Simulation summary

When Zn3HgCd2S6 in #156 (biaxially strained by -2% in the (10-10) plane) is calculated with r2SCAN, the V/N is 22.0 Å3/atom. When ZnIrCoZr in #216 is calculated with r2SCAN, the average Bader volume of Zr is 12.2 Å³, the average Bader volume of Co is 13.7 Å³, the average Bader volume of Ir is 21.9 Å³ and the average Bader volume of Zn is 12.0 Å³. We ran r2SCAN+rVV10 on the trigonal Tm2O2S(0001)/orthorhombic Ag3PS4(010) interface and found that its separation work is 0.658 J m-2, its smallest cross-interface atomic separation is 2.32 Å and its dipole potential step across the interface is -0.734 eV. When ordered LaIn0.25Al0.75 in #166 is calculated with r2SCAN, the DOS at E_F is 0.31 per eV per atom. When wolframite-type gallium tantalate in #13 is calculated with HSE06, the computed E_g is 5.17 eV. As measured, it has a band gap of 4.61 eV (powder, diffuse reflectance). We ran PBEsol on TaHfTi2C2N2 in #8 (1:1 superlattice) and found that its V/N is 10.5 Å3/atom. We ran r2SCAN+rVV10, against HSE06's band edges on interstitial H in beta-InSe in P63/mmc and found that its deepest defect level measured from the nearest band edge is 0.42 eV, its donor ionisation energy (E_C − E_D) is 0.42 eV, its E_A − E_V is 0.78 eV and its formation energy of interstitial H⁺ with the Fermi level at the valence band maximum is 1.10 eV. When Rb3PuNb2O8 in P-3m1 is calculated with r2SCAN+U, the computed lowest direct bandgap is 2.00 eV and the computed band gap including spin-orbit coupling is 1.76 eV. We ran r2SCAN+D3(BJ)-ATM on C9H6FNO3Se in #2 and found that its static ε_r is 3.6. We ran r2SCAN on ZnMnCr in #44 and found that its Cr local moment is -3.23 Bohr magnetons and its Mn local moment is 3.70 Bohr magnetons. When a substitutional Al impurity at the Si site in CdAg2SiSe3S in #8 (in the growth limit that most favours this defect) is calculated with r2SCAN+rVV10 with HSE06 band edges, the defect formation energy with E_F halfway between the VBM and CBM is 0.15 eV. When Pt3Hf3As4 in #220 is calculated with r2SCAN, the B/G ratio is 3.76, the speed of longitudinal sound waves is 4.09 km s⁻¹, the transverse elastic wave velocity v_t is 1.81 km s⁻¹, the v_m is 2.05 km s⁻¹, the Debye temperature θ_D is 231 K and the κ_ph,min is 0.62 W m-1 K-1. We ran r2SCAN on MnNF in #31 and found that its V/N is 10.0 Å3/atom. When KRb2ScCl6 in R-3 is calculated with WC (remark: doubtful: it includes the strain energy of another functional's geometry), the formation energy referenced to the R-3 phases of K3ScCl6 and Rb3ScCl6 is -7.260 meV per atom. We ran AM05 on CuBa2As in #225 and found that its CBM effective mass is 0.14 m0. We ran MS-B86bl on Mn2FeIn in F-43m (remark: not the ground state; doubtful: it includes the strain energy of another functional's geometry) and found that its formation energy from the elements is 0.24 eV/atom.